Formula	Symmetry	System	Method	Remark	Result	expt.
Mo2C	P-31m, trigonal	isolated P impurity	r2SCAN	it replaces C; with a chemical potential of -0.34 eV for the replaced atom	solution energy E_sol (elemental solute reference) 1.00 eV	-
TaSn2	Fddd, orthorhombic	(001) surface, outermost layer half a plane of Sn, subsurface Sn	r2SCAN	-	surface energy γ 1.13 J/m2	-
Sc3Pd4P4	Immm, orthorhombic	-	r2SCAN	-	bare Drude plasma energy 2.74 eV; minimum Drude plasma frequency over polarization directions 1.46 eV; lowest plasmon frequency 17.56 eV; solar absorptivity of the opaque material 52 %; daylight transmittance of a 10 nm film 26 %; spectral width of the hyperbolic regime 0.18 eV	-
Nb2MoAl	P4/mmm, tetragonal	-	r2SCAN	metallic, and in good metals electrons carry most of the heat	electronic thermal conductivity from the Wiedemann–Franz law at 300 K 20 W/mK; ratio of bulk to shear moduli (K/G) 2.46; speed of sound (longitudinal) 6.07 km/s; vt 3.12 km/s; average sound speed v_avg 3.49 km/s; Debye temperature TD 405 K; minimal lattice thermal conductivity (k_min) 1.0 W/mK	-
hexagonal La(OH)3	-	positive charge carriers (holes)	r2SCAN + SOC	-	S at carrier concentration 1e+18 cm⁻³ and T = 300 K 534 μV/K; S at carrier concentration 1e+19 cm⁻³ and T = 300 K 337 μV/K; S at carrier concentration 1e+20 cm⁻³ and T = 300 K 156 μV/K; S at carrier concentration 1e+21 cm⁻³ and T = 300 K 54 μV/K	-
CsMnF4	P4/n, tetragonal	-	r2SCAN+U	-	G 19.9 GPa; modulus of elasticity 51.4 GPa; Poisson's ratio σ 0.29; ρ_calc 4.35 g cm⁻³; modulus of hydrostatic compression 41.1 GPa; elastic anisotropy index Aᵁ 0.41	bulk modulus = 25 GPa (powder, 295 K, energy-dispersive X-ray diffraction under pressure)
TaOsTe4	Pmn21, orthorhombic	-	HSE06	-	theoretical electronic band gap 0.00 eV	-
AgBiFe2O6(O2)	P1, triclinic	(111) surface, outermost layer O, subsurface O and FeO, from the bulk band edges	r2SCAN	-	surface ionisation energy 5.99 eV	-
Pd8In2Se	P4/mmm	-	r2SCAN	-	ρa(300 K) 25 micro-ohm cm; resistivity parallel to c at 300 K 25 micro-ohm cm	-
LiZr2N3	Cmcm, orthorhombic	(001) surface	the study of adsorption in HSE06 (starting from r2SCAN's structures)	at this coverage	HSE06 adsorption energy of H -0.25 eV	-
Ta14AuS2	R-3, rhombohedral	-	r2SCAN	-	volume per atom 17.3 Å³ per atom	-
Cs2KRhF6	Fm-3m	electrons	r2SCAN + SOC	-	maximum PF/τ at 300 K 14 ×10¹⁰ W/(m K² s); maximum PF/τ at 600 K 15 ×10¹⁰ W/(m K² s); maximum PF/τ at 900 K 12 ×10¹⁰ W/(m K² s)	-
Ta5Nb5Mn2	Pmm2, orthorhombic	Pmm2 order with 34% unlike pairs	PBEsol	-	volume per atom 16.3 Å³ per atom	-
Fe2Ni9Ge	P4/mmm, tetragonal	-	WC	-	net magnetization 0.85 μB/atom	-
tetragonal perovskite SrHfO3	-	Ni_{Hf} center	r2SCAN with HSE06 band edges	further charges may be stable; The perfect crystal gains by a distortion that a defect or a carrier set off in another calculation, so it is probably unstable at 0 K, and these numbers are for the undistorted form	number of singly occupied orbitals in the +3 charge state 1; number of singly occupied orbitals in the +2 charge state 0.00; number of singly occupied orbitals in the 0 charge state 0.00; number of singly occupied orbitals in the -1 charge state 1; number of singly occupied orbitals in the -2 charge state 2	-
AgCrF5	C2/m, monoclinic	-	HSE06	-	maximum absolute site-projected moment within Cr spheres 2.40 Bohr magnetons; maximum absolute site-projected moment within Ag spheres 0.64 Bohr magnetons	-
Ba4La2Cu6O13	Fmmm	-	r2SCAN	-	pressure coefficient of the band gap dE_g/dP 5.7 meV/GPa; theoretical band-gap deformation potential dE_g/d ln V -0.59 eV; d ln M/d ln V 1.54; modulus of hydrostatic compression 104 GPa	-
Co2TaAl	Fm-3m, cubic	(331) surface	r2SCAN	-	surface energy γ 3.02 J/m2	-
TiTaMn2	Fm-3m	-	r2SCAN	-	saturation magnetization 0.13 T; degree of spin polarisation at the Fermi energy -53 %	-
matlockite PbClF	-	-	r2SCAN	-	square root of the c-axis mean-square displacement (MSD) of Pb at 298 K 0.127 angstrom; rms displacement of Pb perpendicular to c at 298 K 0.117 angstrom; square root of the c-axis mean-square displacement (MSD) of Cl at 298 K 0.124 angstrom; rms displacement of Cl perpendicular to c at 298 K 0.126 angstrom; square root of the c-axis mean-square displacement (MSD) of F at 298 K 0.117 angstrom; rms displacement of F perpendicular to c at 298 K 0.118 angstrom	-
ScMgAg	Pnma, orthorhombic	-	r2SCAN	-	imaginary dielectric function ε2 (interband only) at 0.5 eV 96; imaginary dielectric function ε2 (interband only) at 0.75 eV 63; imaginary dielectric function ε2 (interband only) at 1 eV 46; imaginary dielectric function ε2 (interband only) at 1.25 eV 32; imaginary dielectric function ε2 (interband only) at 1.5 eV 21; imaginary dielectric function ε2 (interband only) at 2 eV 10	-
RbK2InSb2	Ibam, orthorhombic	-	r2SCAN+rVV10	-	first-neighbor distance r(In–Sb) 2.91 angstrom; first-neighbor distance r(K–Sb) 3.48 angstrom; first-neighbor distance r(Rb–Sb) 3.66 angstrom	-
Mg4SSe3	Pmmm, orthorhombic	-	SevenNet-0 (machine-learned potential)	-	lowest optical phonon frequency at Γ (imaginary shown as negative) 79.10 cm^-1	-
Rb2GdScS4	P-3m1	-	r2SCAN+rVV10 shifted to the HSE06 gap	-	long-wavelength refractive index 2.22; high-frequency dielectric constant 4.94; refractive index at 589 nm 2.35; long-wavelength birefringence 0.112; birefringence Δn at 589 nm 0.150; Abbe value 13	-
Co10Ni5Pt4Ge	P4/mmm, tetragonal	double counting: fixed, bands: r2scan, kelvin: 600	r2SCAN+DMFT at 600 K with a fixed double counting	-	relative DMFT spectral weight of the magnetic ions at the poorer gap edge (taken as 0 for no gap or a gap set by a wide band) 0.00 %	-
HfTa2N	P4/nmm, tetragonal	-	r2SCAN	-	Fermi-level density of states g(EF) in the presence of SOC 0.57 per eV per atom; atomization energy per atom with SOC 7.37 eV/atom	-
ZnO	F-43m, cubic	-	r2SCAN	-	αe 0.690; polaron binding energy for electrons 48 meV; polaron-renormalized electron effective mass 0.21 m_e; Fröhlich polaron coupling constant for holes 1.85; hole-polaron binding energy Eb 131 meV; hole polaron effective mass 2.4 m_e	-
Sr6AgZn5	Cmmm, orthorhombic	-	r2SCAN	-	spectral width of the hyperbolic regime 0.00 eV; average interband contribution to Im(ε) in the 800–2500 nm range 24	-
Ag5IO6	R-3c	on the r2SCAN structure	PBE0	-	theoretical electronic band gap 1.80 eV	band gap = 1.4 eV (optical)
LaSi3	Cmcm	-	r2SCAN	-	spectral width of the hyperbolic regime 0.00 eV; average interband contribution to Im(ε) in the 800–2500 nm range 33	-
C13H14Br2	P-1, triclinic	-	r2SCAN+rVV10 shifted to the HSE06 gap	-	principal refractive index at 589 nm (axis inclined 38° to c) 1.67; RI at 589 nm (vibration direction 29° from a) 1.73; index of refraction at 589 nm along a principal axis tilted 18° from b 1.76	-
pyrite-type PtN2	-	Vac_{Pt} center, in equilibrium with the phases into which the crystal would decompose	r2SCAN with HSE06 band edges	further charges may be stable	E_f(q = +2, EF = E_VBM) 2.83 eV; E_f(q = +1, EF = E_VBM) 3.35 eV; E_f(q = 0, EF = E_VBM) 4.16 eV; E_f(q = -1, EF = E_VBM) 5.22 eV; E_f(q = -2, EF = E_VBM) 6.65 eV; E_f(q = -3, EF = E_VBM) 8.37 eV	-